Computed values

TiPdP8 (P-31c) / r2SCAN / compression modulus: 93 GPa
thallium platinum sulfide Tl2PtS2 (#71) / r2SCAN+rVV10 / compression modulus: 48 GPa
K4ZnAsP (#160) / PET-OMAD-S (machine-learned potential) / compression modulus: 17 GPa
intermetallic GdAuZn2 (#225) / r2SCAN / compression modulus: 96 GPa
body-centered cubic Na, started as bcc / PET-OMAD-S (machine-learned potential) / compression modulus: 8 GPa [expt.: bulk modulus 6.8 GPa (300 K)]
intermetallic Ce2GdTh6 (#107) / r2SCAN / compression modulus: 39 GPa
cesium selenide Cs2Se3 (#36) / r2SCAN+rVV10 / compression modulus: 15 GPa
diamond-cubic Ge (#227) / PBEsol / compression modulus: 68 GPa [expt.: bulk modulus 75 GPa (diamond, single crystal, adiabatic)]
ordered RbMo3Se1.5S1.5 (#174) / r2SCAN+rVV10 / compression modulus: 40 GPa
intermetallic WMo2Pt (#123) / PET-OMat-S (machine-learned potential) / compression modulus: 257 GPa
cesium potassium thallium fluoride Cs2KTlF6 (#225) / r2SCAN / compression modulus: 35 GPa
nickel oxide NiO2 (#58) / PBE / compression modulus: 202 GPa
Pd (#225), at 8 GPa / PBEsol / compression modulus: 246 GPa [expt.: Pd (Fm-3m): bulk modulus 190 GPa (powder, X-ray diffraction in a diamond anvil cell to 80 GPa)]
intermetallic TiAgCu2 (#119) / PBEsol / compression modulus: 147 GPa
RbZn2(BO3)Cl2 (#155) / r2SCAN+rVV10 / compression modulus: 36 GPa
scandium nickel silicide Sc3Ni4Si4 (#71) / r2SCAN / compression modulus: 151 GPa